{"compound": "ZrTiO4 (zirconium titanate)", "space_group": "#13", "system": "Fe_Zr, under the most favorable growth conditions for the defect", "method": "r²SCAN with HSE06 band edges", "remark": "further charges may be stable", "formation energy at the VBM for charge state 0 [eV]": 2.26, "formation energy at the VBM for charge state -1 [eV]": 3.72}
{"compound": "YAl2", "space_group": "P6/mmm", "experiment": "YAl2 (Fd-3m): formation enthalpy -160 kJ/mol (at 298 K, by high-temperature Calvet calorimetry)", "method": "DFT (PBEsol)", "enthalpy of formation [eV per atom]": -0.52}
{"compound": "KAuF4 (potassium tetrafluoroaurate)", "space_group": "#140", "system": "conduction-band electrons", "method": "r²SCAN with spin–orbit coupling", "Seebeck coefficient (1e+18 cm⁻³ doping, 600 K) [μV/K]": -804, "Seebeck coefficient (1e+19 cm⁻³ doping, 600 K) [μV/K]": -606, "Seebeck coefficient (1e+20 cm⁻³ doping, 600 K) [μV/K]": -407, "Seebeck coefficient (1e+21 cm⁻³ doping, 600 K) [μV/K]": -210}
{"compound": "ZrO2", "space_group": "C2/m", "experiment": "ZrO2 (P21/c): band gap 5.5 eV; ZrO2 (monoclinic, P21/c): smallest direct gap 5.3 eV (electron energy loss spectroscopy)", "method": "hybrid DFT (HSE06)", "computed direct band gap [eV]": 6.29, "computed Eg^SOC [eV]": 6.03}
{"compound": "AgGaSe2 (silver gallium selenide)", "space_group": "#115", "experiment": "AgGaSe2 (I-42d): electronic permittivity 6.8 (298 K), size of the birefringence 0.033 (single crystal, negative uniaxial); AgGaSe2 (chalcopyrite, I-42d): refractive index 2.57", "method": "r²SCAN and r²SCAN+rVV10", "high-frequency dielectric constant ε∞": 8.34, "vibrational part of the static dielectric constant": 2.75, "refractive index n": 2.89, "birefringence": 0.025, "sub-bandgap reflectance": 0.236, "αe [Å³ per formula unit]": 16.6}
{"compound": "orthorhombic PdGe(101)/cubic BP(110)", "method": "r²SCAN+rVV10", "remark": "this method failed a lab check: work of separation", "work of separation per unit area [J/m2]": 1.66}
{"compound": "MnGe2SeTe2", "space_group": "Immm", "method": "optB88-vdW", "remark": "not the ground state", "net spin moment [μ_B/atom]": 0.83}
{"compound": "Au1 P1", "space_group": "#74", "system": "conduction-band electrons", "method": "r²SCAN with spin–orbit coupling", "remark": "The undoped crystal's own electrons and holes change the coefficient by 10 μV/K or more up to 10¹⁸ per cm³ at 900 K, and the second set's often at heavier doping and lower temperature too. Those values hang on the gap, and on giving electrons and holes the same relaxation time. r2SCAN usually makes a gap too narrow. HSE06 gives these bands a gap of 1.19 eV", "Seebeck coefficient (1e+18 cm⁻³ doping, 900 K) [μV/K]": -328, "Seebeck coefficient (1e+19 cm⁻³ doping, 900 K) [μV/K]": -331, "Seebeck coefficient (1e+20 cm⁻³ doping, 900 K) [μV/K]": -168}
{"compound": "Mg4 O1 Sb2", "space_group": "#139", "method": "MACE-MPA-0 (machine-learned potential)", "lowest optical-branch frequency at the BZ center (negative for an imaginary mode) [cm⁻¹]": 78.42}
{"compound": "Ho1 Se2(110) slab", "space_group": "#129", "method": "r²SCAN+rVV10", "surface formation energy [J/m2]": 0.68}
{"compound": "Hg3 Mg1 S4", "space_group": "#12", "method": "PET-OMAD-S (machine-learned potential)", "mean atomic volume [Å3/atom]": 20.7}
{"compound": "Mo1 Se6 V1 W1", "space_group": "#8", "method": "vdW-DF2", "computed energy gap [eV]": 0.00}